Computed values

| Compound | Symmetry | Case | measured | Functional | Result |
|---|---|---|---|---|---|
| cubic Na2Te | Fm-3m | - | - | PBE+D3(BJ) | harmonic mean of the directional hole effective masses 0.650 mₑ |
| tetragonal ZnNaSb | P4/nmm | (001)-plane biaxial strain: +1% | - | PET-OMAD-S (machine-learned potential) | strain energy E_s 1.038 meV per atom; direction-averaged in-plane stress σ_ip (positive for tension) 0.683 GPa |
| tetragonal CuSrSeF | P4/nmm | - | volume 18.25 Å³/atom (diffraction) | r²SCANh | atomic volume 18.1 Å3/atom |
| LiBSiO4 | I-4 | - | - | LDA | calculated minimum direct band gap 6.970 eV |